First-principles data

BeCd2HgTe4 in I-42m
functional: HSE06 hybrid DFT
average volume per atom: 31.5 A^3/atom

CaC2-type SrC2, under biaxial strain of -0.5% in the (100) plane
functional: DFT-LDA
average volume per atom: 17.6 A^3/atom
measured: unstrained SrC2 (I4/mmm): volume 19.09 Å³/atom (diffraction)

Rb3Mg2CdCl9 in P-3m1
functional: r²SCAN+rVV10
average volume per atom: 25.6 A^3/atom

Pd2ZrO6 in P-31m
functional: r2SCAN meta-GGA
average volume per atom: 11.3 A^3/atom

AlNb4Mo5 in P4/mmm
functional: DFT (PBEsol)
average volume per atom: 16.1 A^3/atom

Mo2Al2C in P63/mmc
functional: r²SCAN+rVV10+SOC
average volume per atom: 14.4 A^3/atom

LaAgFe2O6 in R32
functional: r2SCAN meta-GGA
average volume per atom: 11.0 A^3/atom

Ni3PtAl4 in P4/mmm
functional: r2SCAN meta-GGA
average volume per atom: 12.4 A^3/atom

GdFeNi4 in Cmmm
functional: r2SCAN meta-GGA
average volume per atom: 13.8 A^3/atom

Sr3La3P3Te2Se in Cm
functional: r2SCAN meta-GGA
average volume per atom: 31.5 A^3/atom

BaIr2Cu in R3m
functional: r²SCAN+SOC
average volume per atom: 22.8 A^3/atom

ScV4Ru5 in P4/mmm
functional: r2SCAN meta-GGA
average volume per atom: 13.9 A^3/atom